{"formula": "β-pyrochlore RbOs2O6", "xc": "rev-vdW-DF2", "atomic volume [Å³/atom]": 14.6, "experimental value": "volume = 14.37 Å³/atom (300 K, diffraction)"}
{"formula": "AgCu2Al", "sg": "P4mm", "case": "neutral v_Ag defect, 32-atom supercell, elemental reference states", "xc": "DFT-HSE06", "remark": "doubtful: it includes the strain energy of another functional's geometry", "defect formation energy [eV]": 0.91}
{"formula": "TiF (titanium(I) fluoride)", "sg": "R-3m", "case": "(0001)-plane biaxial strain: -2%", "xc": "rVV10", "remark": "without LO-TO splitting", "maximum zone-center phonon frequency (no LO-TO splitting) [cm⁻¹]": 525}
{"formula": "half-Heusler LiAlSn", "xc": "DFT-r2SCAN", "hull distance [meV per atom]": 0.0, "E_coh [eV per atom]": 3.04, "ρ [g/cc]": 3.85, "ΔEf with SOC [eV per atom]": -0.233}
{"formula": "C8H11ClN4S", "sg": "P-1", "xc": "r²SCAN+rVV10", "density of states effective mass for electrons [m₀]": 11, "NC (300 K) [per cm³]": 8.9e+20, "energy separation to the next conduction band [eV]": 0.01, "hole mass [m₀]": 2.8, "valence band DOS mass [m₀]": 2.6, "valence band effective density of states Nv at 300 K [per cm³]": 1.1e+20}
{"formula": "NaBS2O8", "sg": "P2/c", "case": "Si_B defect", "xc": "r²SCAN with HSE06 band edges", "zero-phonon line for hole capture in charge state -1 [eV]": 4.19, "reorganisation energy λ for hole capture by a centre of charge -1 [eV]": 1.68, "average phonon energy ⟨ħω⟩ for hole trapping at a defect of charge -1 [meV]": 67, "classical NMP hole-capture barrier (initial charge state -1) [eV]": 0.93, "PL band maximum ħω_max for radiative capture of a VBM hole in charge state -1 [eV]": 2.51, "spectral width of the emission at T = 300 K (h⁺ capture, initial q = -1) [eV]": 0.85}
{"formula": "Ag2CO3", "sg": "P21/m", "case": "interstitial Cu, in equilibrium with the phases into which the crystal would decompose", "xc": "r²SCAN with HSE06 band edges", "formation energy E_f of the defect with charge +1 for a Fermi level at the top of the valence band [eV]": 0.94, "formation energy E_f of the defect with charge -1 for a Fermi level at the top of the valence band [eV]": 3.96}
{"formula": "In7AlSb8", "sg": "F-43m", "case": "Sb(3d) photoemission peak, reference: antimony, in space group 166", "xc": "DFT-r2SCAN", "core-electron binding energy (CEBE) measured from the VB top [eV]": 527.49, "core-level binding energy shift [eV]": -0.71, "initial-state contribution to the core-level shift [eV]": -1.06, "screening contribution to the core-level shift [eV]": 0.34}